Computed values

formula, space group, system, theory, remark, result, observed
Ta2NbC3, "Immm, no. 71", "(001) slab, film thickness 18.9 Å", DFT (LDA), doubtful: it includes the strain energy of another functional's geometry, surface formation energy 4.01 J/m², -
MgNi2Co2O5, R-3m, -, r²SCAN+U, -, crystal density 6.01 g/cm^3; decomposition energy (negative if stable) 8 meV per atom, -
TaNbMoP3, "P-6, no. 174", -, PET-OMAD-S (machine-learned potential), without LO-TO splitting, ω_max(Γ) 381 cm-1, -
NaPa2As3, "P-3m1, no. 164", (0001) slab, DFT-PBE, -, surface formation energy 0.43 J/m², -
cubic antiperovskite potassium auride oxide, -, -1.5% biaxial (001) strain at constant perpendicular cell length, DFT-r2SCAN, -, calculated E_g (direct) 0.712 eV, -
LiAsF6, R-3, -, optB88-vdW, -, cell volume per atom 10.9 Å3/atom, -
InGeTe3, "R-3, no. 148", -, DFT-r2SCAN, -, E_form -0.28 eV atom⁻¹, -
FeZrOF5, Pm, -, r²SCAN+U, -, crystal density 3.80 g/cm^3; decomposition energy (negative if stable) 166 meV per atom, -
AlCu, P4/mmm, -, DFT-PBE, doubtful, average Fermi velocity 9.076 10⁵ m/s, -
SrPt9Sb2P3, "P6_3/mmc, no. 194", -, DFT-r2SCAN, -, E_form -0.56 eV atom⁻¹, -
half-Heusler TaFeSb, "F-43m, no. 216", "ε_[110] = -3%, uniaxial", DFT (LDA), -, calculated E_g (direct) 1.458 eV, -
tiemannite (mercury selenide), -, -, DFT-PBEsol, -, VRH shear modulus G 14.14 GPa; E_VRH 38.87 GPa; elastic tensor component C11 61.45 GPa; elastic tensor component C12 46.86 GPa; elastic tensor component C44 21.97 GPa; ν_VRH 0.375, "shear modulus = 14.8 GPa (isotropic average of measured elastic constants), C11 = 62.2 GPa (zinc blende, 292 K, ultrasound), C12 = 43.07 GPa (300 K, 10 MHz ultrasonic pulse-echo), C44 = 23.07 GPa (0 K, 10 MHz ultrasonic pulse-echo), Poisson's ratio = 0.361 (isotropic average of measured elastic constants)"